Simulation summary

Q: What does r2SCAN+U give for Sr2MnSn2O8 in C2/m, #12?
A: The constant-volume heat capacity at 50 K is 38 J/(mol K), the constant-volume heat capacity at 100 K is 100 J/(mol K), the constant-volume heat capacity at 200 K is 196 J/(mol K), the constant-volume heat capacity at 298 K is 250 J/(mol K), the constant-volume heat capacity at 600 K is 302 J/(mol K) and the constant-volume heat capacity at 1000 K is 316 J/(mol K).

Task: estimate the r2SCAN+rVV10 result for C10H10Cl4MnN2 in C2/c, #15.
Answer: constant-volume heat capacity at 50 K 78 J/(mol K), constant-volume heat capacity at 100 K 154 J/(mol K), constant-volume heat capacity at 200 K 227 J/(mol K), constant-volume heat capacity at 298 K 292 J/(mol K), constant-volume heat capacity at 600 K 440 J/(mol K) and constant-volume heat capacity at 1000 K 540 J/(mol K)

Task: estimate the r2SCAN result for CaCu2O3 in Pmmn, #59.
Answer: constant-volume heat capacity at 50 K 19.8 J/(mol K), constant-volume heat capacity at 100 K 54.6 J/(mol K), constant-volume heat capacity at 200 K 100.8 J/(mol K), constant-volume heat capacity at 298 K 121.8 J/(mol K), constant-volume heat capacity at 600 K 141.6 J/(mol K) and constant-volume heat capacity at 1000 K 146.4 J/(mol K)

Q: What does r2SCAN+U give for SrMnIrO6 in P312, #149?
A: The constant-volume heat capacity at 50 K is 27.9 J/(mol K), the constant-volume heat capacity at 100 K is 67.5 J/(mol K), the constant-volume heat capacity at 200 K is 129.6 J/(mol K), the constant-volume heat capacity at 298 K is 167.4 J/(mol K), the constant-volume heat capacity at 600 K is 206.1 J/(mol K) and the constant-volume heat capacity at 1000 K is 217.8 J/(mol K).

Q: What does r2SCAN+rVV10 give for CsBa2Br5 in P2_1/c, #14?
A: The constant-volume heat capacity at 50 K is 127.2 J/(mol K), the constant-volume heat capacity at 100 K is 175.2 J/(mol K), the constant-volume heat capacity at 200 K is 192.8 J/(mol K), the constant-volume heat capacity at 298 K is 196.8 J/(mol K), the constant-volume heat capacity at 600 K is 198.4 J/(mol K) and the constant-volume heat capacity at 1000 K is 199.2 J/(mol K).

Q: What does r2SCAN give for ZnCr5S8 in I-4m2?
A: The constant-volume heat capacity at 50 K is 46 J/(mol K), the constant-volume heat capacity at 100 K is 147 J/(mol K), the constant-volume heat capacity at 200 K is 266 J/(mol K), the constant-volume heat capacity at 298 K is 308 J/(mol K), the constant-volume heat capacity at 600 K is 337 J/(mol K) and the constant-volume heat capacity at 1000 K is 346 J/(mol K).

Q: What does r2SCAN give for SrPdIn in Pnma, #62?
A: The constant-volume heat capacity at 50 K is 40.2 J/(mol K), the constant-volume heat capacity at 100 K is 62.7 J/(mol K), the constant-volume heat capacity at 200 K is 71.4 J/(mol K), the constant-volume heat capacity at 298 K is 73.2 J/(mol K), the constant-volume heat capacity at 600 K is 74.4 J/(mol K) and the constant-volume heat capacity at 1000 K is 74.7 J/(mol K).

Task: estimate the r2SCAN+rVV10 result for SbSe2 in C2/m.
Answer: constant-volume heat capacity at 50 K 35.1 J/(mol K), constant-volume heat capacity at 100 K 57.3 J/(mol K), constant-volume heat capacity at 200 K 69.3 J/(mol K), constant-volume heat capacity at 298 K 72.3 J/(mol K), constant-volume heat capacity at 600 K 74.1 J/(mol K) and constant-volume heat capacity at 1000 K 74.7 J/(mol K)

Q: What does r2SCAN give for Cs2NaMn(CN)6 in P2_1/c, #14?
A: The constant-volume heat capacity at 50 K is 107 J/(mol K), the constant-volume heat capacity at 100 K is 179 J/(mol K), the constant-volume heat capacity at 200 K is 266 J/(mol K), the constant-volume heat capacity at 298 K is 304 J/(mol K), the constant-volume heat capacity at 600 K is 344 J/(mol K) and the constant-volume heat capacity at 1000 K is 368 J/(mol K).

Q: What does r2SCAN+rVV10 give for Rb2CuVS4 in Fddd, #70?
A: The constant-volume heat capacity at 50 K is 69.6 J/(mol K), the constant-volume heat capacity at 100 K is 120.0 J/(mol K), the constant-volume heat capacity at 200 K is 164.0 J/(mol K), the constant-volume heat capacity at 298 K is 180.8 J/(mol K), the constant-volume heat capacity at 600 K is 194.4 J/(mol K) and the constant-volume heat capacity at 1000 K is 197.6 J/(mol K).

Q: What does r2SCAN+rVV10 give for CaSn2N2 in R-3m, #166?
A: The constant-volume heat capacity at 50 K is 24.5 J/(mol K), the constant-volume heat capacity at 100 K is 55.0 J/(mol K), the constant-volume heat capacity at 200 K is 91.0 J/(mol K), the constant-volume heat capacity at 298 K is 106.5 J/(mol K), the constant-volume heat capacity at 600 K is 119.5 J/(mol K) and the constant-volume heat capacity at 1000 K is 123.0 J/(mol K).

Q: What does r2SCAN give for ordered Mg0.75Cd0.25O in Pmmm, #47?
A: The constant-volume heat capacity at 50 K is 3.4 J/(mol K), the constant-volume heat capacity at 100 K is 14.0 J/(mol K), the constant-volume heat capacity at 200 K is 31.4 J/(mol K), the constant-volume heat capacity at 298 K is 39.6 J/(mol K), the constant-volume heat capacity at 600 K is 47.0 J/(mol K) and the constant-volume heat capacity at 1000 K is 48.8 J/(mol K).

Q: What does r2SCAN give for Mg3TeO6 in R-3, #148?
A: The constant-volume heat capacity at 50 K is 12 J/(mol K), the constant-volume heat capacity at 100 K is 55 J/(mol K), the constant-volume heat capacity at 200 K is 136 J/(mol K), the constant-volume heat capacity at 298 K is 181 J/(mol K), the constant-volume heat capacity at 600 K is 228 J/(mol K) and the constant-volume heat capacity at 1000 K is 241 J/(mol K).

Q: What does r2SCAN+rVV10 give for ZnSnSbP in Cc, #9?
A: The constant-volume heat capacity at 50 K is 33.2 J/(mol K), the constant-volume heat capacity at 100 K is 62.0 J/(mol K), the constant-volume heat capacity at 200 K is 85.6 J/(mol K), the constant-volume heat capacity at 298 K is 92.8 J/(mol K), the constant-volume heat capacity at 600 K is 98.0 J/(mol K) and the constant-volume heat capacity at 1000 K is 99.2 J/(mol K).

Task: estimate the r2SCAN+rVV10 result for Ba2PCl in R-3m, #166.
Answer: constant-volume heat capacity at 50 K 46.8 J/(mol K), constant-volume heat capacity at 100 K 77.2 J/(mol K), constant-volume heat capacity at 200 K 92.8 J/(mol K), constant-volume heat capacity at 298 K 96.4 J/(mol K), constant-volume heat capacity at 600 K 98.8 J/(mol K) and constant-volume heat capacity at 1000 K 99.6 J/(mol K)

Task: estimate the r2SCAN result for CaTaF7 in P2_1/m, #11.
Answer: constant-volume heat capacity at 50 K 36.9 J/(mol K), constant-volume heat capacity at 100 K 87.3 J/(mol K), constant-volume heat capacity at 200 K 153.0 J/(mol K), constant-volume heat capacity at 298 K 183.6 J/(mol K), constant-volume heat capacity at 600 K 212.4 J/(mol K) and constant-volume heat capacity at 1000 K 219.6 J/(mol K)

Q: What does r2SCAN give for SrPdO3 in Cmcm, #63?
A: The constant-volume heat capacity at 50 K is 12.5 J/(mol K), the constant-volume heat capacity at 100 K is 37.5 J/(mol K), the constant-volume heat capacity at 200 K is 77.0 J/(mol K), the constant-volume heat capacity at 298 K is 97.5 J/(mol K), the constant-volume heat capacity at 600 K is 116.5 J/(mol K) and the constant-volume heat capacity at 1000 K is 121.5 J/(mol K).

Q: What does r2SCAN give for Hf6Ni16Ge7 in Fm-3m?
A: The constant-volume heat capacity at 50 K is 165 J/(mol K), the constant-volume heat capacity at 100 K is 429 J/(mol K), the constant-volume heat capacity at 200 K is 624 J/(mol K), the constant-volume heat capacity at 298 K is 676 J/(mol K), the constant-volume heat capacity at 600 K is 710 J/(mol K) and the constant-volume heat capacity at 1000 K is 719 J/(mol K).

Q: What does r2SCAN give for Mg3Al2Si3O12 in Ia-3d, #230?
A: The constant-volume heat capacity at 50 K is 22 J/(mol K), the constant-volume heat capacity at 100 K is 96 J/(mol K), the constant-volume heat capacity at 200 K is 236 J/(mol K), the constant-volume heat capacity at 298 K is 326 J/(mol K), the constant-volume heat capacity at 600 K is 436 J/(mol K) and the constant-volume heat capacity at 1000 K is 474 J/(mol K).
In experiments on it, the heat capacity is 325.8 J/(mol K) (298.15 K, evaluated compilation).

Task: estimate the r2SCAN result for Mg2MnN2 in C2/m, #12.
Answer: constant-volume heat capacity at 50 K 8.0 J/(mol K), constant-volume heat capacity at 100 K 32.0 J/(mol K), constant-volume heat capacity at 200 K 73.0 J/(mol K), constant-volume heat capacity at 298 K 94.5 J/(mol K), constant-volume heat capacity at 600 K 115.5 J/(mol K) and constant-volume heat capacity at 1000 K 121.5 J/(mol K)

Task: estimate the r2SCAN+U result for CaMn(BO3)2 in R-3, #148.
Answer: constant-volume heat capacity at 50 K 12 J/(mol K), constant-volume heat capacity at 100 K 49 J/(mol K), constant-volume heat capacity at 200 K 113 J/(mol K), constant-volume heat capacity at 298 K 153 J/(mol K), constant-volume heat capacity at 600 K 210 J/(mol K) and constant-volume heat capacity at 1000 K 233 J/(mol K)

Task: estimate the r2SCAN+rVV10 result for FeS in Cmme.
Answer: constant-volume heat capacity at 50 K 9.6 J/(mol K), constant-volume heat capacity at 100 K 23.2 J/(mol K), constant-volume heat capacity at 200 K 39.0 J/(mol K), constant-volume heat capacity at 298 K 44.4 J/(mol K), constant-volume heat capacity at 600 K 48.4 J/(mol K) and constant-volume heat capacity at 1000 K 49.4 J/(mol K)
Measurements on FeS (troilite, P-62c) find a heat capacity of 50.54 J/(mol K) (298 K).

Task: estimate the r2SCAN result for DyBi2O4Cl in P4/mmm, #123.
Answer: constant-volume heat capacity at 50 K 48.0 J/(mol K), constant-volume heat capacity at 100 K 93.6 J/(mol K), constant-volume heat capacity at 200 K 145.6 J/(mol K), constant-volume heat capacity at 298 K 169.6 J/(mol K), constant-volume heat capacity at 600 K 191.2 J/(mol K) and constant-volume heat capacity at 1000 K 196.0 J/(mol K)

Task: estimate the r2SCAN+U result for Mg2FePtO6 in R3, #146.
Answer: constant-volume heat capacity at 50 K 16 J/(mol K), constant-volume heat capacity at 100 K 61 J/(mol K), constant-volume heat capacity at 200 K 145 J/(mol K), constant-volume heat capacity at 298 K 189 J/(mol K), constant-volume heat capacity at 600 K 231 J/(mol K) and constant-volume heat capacity at 1000 K 243 J/(mol K)

Q: What does r2SCAN+U give for NASICON-type MnTi4(PO4)6?
A: The constant-volume heat capacity at 50 K is 77 J/(mol K), the constant-volume heat capacity at 100 K is 217 J/(mol K), the constant-volume heat capacity at 200 K is 430 J/(mol K), the constant-volume heat capacity at 298 K is 564 J/(mol K), the constant-volume heat capacity at 600 K is 749 J/(mol K) and the constant-volume heat capacity at 1000 K is 822 J/(mol K).

Q: What does r2SCAN+rVV10 give for Ag2ZnSnTe2S2 in Fmm2, #42?
A: The constant-volume heat capacity at 50 K is 87.2 J/(mol K), the constant-volume heat capacity at 100 K is 140.8 J/(mol K), the constant-volume heat capacity at 200 K is 179.2 J/(mol K), the constant-volume heat capacity at 298 K is 189.6 J/(mol K), the constant-volume heat capacity at 600 K is 196.8 J/(mol K) and the constant-volume heat capacity at 1000 K is 198.4 J/(mol K).

Task: estimate the r2SCAN result for Zn2GaTaN4 in Pmn2_1, #31.
Answer: constant-volume heat capacity at 50 K 25.6 J/(mol K), constant-volume heat capacity at 100 K 66.4 J/(mol K), constant-volume heat capacity at 200 K 116.8 J/(mol K), constant-volume heat capacity at 298 K 148.0 J/(mol K), constant-volume heat capacity at 600 K 183.2 J/(mol K) and constant-volume heat capacity at 1000 K 192.8 J/(mol K)

Task: estimate the r2SCAN+rVV10 result for KHg(CN)2I in Cmcm, #63.
Answer: constant-volume heat capacity at 50 K 68.6 J/(mol K), constant-volume heat capacity at 100 K 102.2 J/(mol K), constant-volume heat capacity at 200 K 134.4 J/(mol K), constant-volume heat capacity at 298 K 145.6 J/(mol K), constant-volume heat capacity at 600 K 156.8 J/(mol K) and constant-volume heat capacity at 1000 K 164.5 J/(mol K)

Task: estimate the r2SCAN result for La2ScVS6 in P2_1/c, #14.
Answer: constant-volume heat capacity at 50 K 56 J/(mol K), constant-volume heat capacity at 100 K 136 J/(mol K), constant-volume heat capacity at 200 K 208 J/(mol K), constant-volume heat capacity at 298 K 229 J/(mol K), constant-volume heat capacity at 600 K 244 J/(mol K) and constant-volume heat capacity at 1000 K 247 J/(mol K)

Task: estimate the r2SCAN+U result for Rb4K2Fe2O5 in C2/m, #12.
Answer: constant-volume heat capacity at 50 K 118 J/(mol K), constant-volume heat capacity at 100 K 205 J/(mol K), constant-volume heat capacity at 200 K 268 J/(mol K), constant-volume heat capacity at 298 K 291 J/(mol K), constant-volume heat capacity at 600 K 315 J/(mol K) and constant-volume heat capacity at 1000 K 321 J/(mol K)

Task: estimate the r2SCAN result for CuZn2(PO4)2 in P-1, #2.
Answer: constant-volume heat capacity at 50 K 32 J/(mol K), constant-volume heat capacity at 100 K 92 J/(mol K), constant-volume heat capacity at 200 K 170 J/(mol K), constant-volume heat capacity at 298 K 218 J/(mol K), constant-volume heat capacity at 600 K 283 J/(mol K) and constant-volume heat capacity at 1000 K 308 J/(mol K)

Q: What does r2SCAN give for K2B12H12 in Fm-3, #202?
A: The constant-volume heat capacity at 50 K is 57 J/(mol K), the constant-volume heat capacity at 100 K is 88 J/(mol K), the constant-volume heat capacity at 200 K is 151 J/(mol K), the constant-volume heat capacity at 298 K is 244 J/(mol K), the constant-volume heat capacity at 600 K is 434 J/(mol K) and the constant-volume heat capacity at 1000 K is 533 J/(mol K).